First-principles data

## hexagonal Ni<sub>2</sub>HfGe in P6<sub>3</sub>/mmc
HSE06 results
calculated electronic band gap: 0.00 eV

## cubic CsRbInBiI<sub>6</sub> in F-43m
PBEsol results
average volume per atom: 47.3 Å³ per atom

## tetragonal CrV<sub>2</sub>O<sub>6</sub> in P4<sub>2</sub>/mnm
r2SCAN+U results
Cr 3d partial density of states at the Fermi level per eV per Cr atom: 0.052
V 3d partial density of states at the Fermi level per eV per V atom: 0.22
O 2p partial density of states at the Fermi level per eV per O atom: 0.040

## rhombohedral CdAl<sub>4</sub>As<sub>4</sub>S in R3m
r2SCAN with spin–orbit coupling results
900 K conductivity-to-relaxation-time ratio (undoped): 6.2e-05 ×10¹⁸ per Ω m s

## hexagonal AlP<sub>5</sub>N<sub>5</sub>As in P-6m2
PET-OMat-S (machine-learned potential) results
remark: doubtful: it includes the strain energy of another functional's geometry
enthalpy of formation: 1.01 eV atom⁻¹

## hexagonal Mg<sub>3</sub>Ag<sub>3</sub>Ga<sub>2</sub> in P-62m
r2SCAN results
unscreened plasma frequency: 5.98 eV
r.m.s. Fermi speed: 10.2 ×10⁵ m/s
interconnect figure of merit ρλ: 14.8 ×10⁻¹⁶ Ω m²
min. plasma freq.: 5.11 eV
maximum plasma frequency: 7.43 eV
ρλ along the most favorable axis: 10.5 ×10⁻¹⁶ Ω m²

## Li2GdTmF8 in I-4
HSE06 results
remark: 4f levels left out
calculated electronic band gap: 10.09 eV

## tetragonal MnCdAl<sub>2</sub> in I4/mmm
HSE12s results
remark: not the ground state; doubtful
average volume per atom: 18.5 Å³ per atom

## trigonal Tl<sub>2</sub>ZrF<sub>6</sub> in P-3m1
HSE06+BSE results
binding energy E<sub>bind</sub> of the lowest momentum-direct exciton: 0.810 eV
excitation energy of the lowest-lying bright excitonic state: 5.418 eV
refractive index at λ = 589 nm from the Bethe–Salpeter equation: 1.921

## tetragonal Sr<sub>2</sub>Pd<sub>4</sub>AlGe<sub>3</sub> in P-4m2
r2SCAN results
per-atom electron population of the occupied Pd(4d) states: 9.3
mean energy of the filled palladium 4d states measured from the Fermi level: -3.55 eV
per-atom electron population of the occupied Al(3p) states: 2.1
mean energy of the filled aluminum 3p states measured from the Fermi level: -2.92 eV
per-atom electron population of the occupied Ge(4s) states: 1.5
mean energy of the filled germanium 4s states measured from the Fermi level: -8.75 eV

## orthorhombic BiMgO<sub>3</sub> in Pnma
r2SCAN results
per-atom electron population of the occupied Bi(6s) states: 1.5
mean energy of the filled bismuth 6s states measured from the Fermi level: -9.11 eV
per-atom electron population of the occupied Bi(6p) states: 1.3
mean energy of the filled bismuth 6p states measured from the Fermi level: -4.66 eV
per-atom electron population of the occupied O(2p) states: 5.1
mean energy of the filled oxygen 2p states measured from the Fermi level: -3.14 eV

## tetragonal EuGa<sub>4</sub> in I4/mmm
PBEsol results
net magnetization: 1.37 μB per atom
expt.: saturation moment per atom = 1.4 μB (BaAl4-type tetragonal, single crystal, in a saturating field, 2 K, isothermal magnetisation)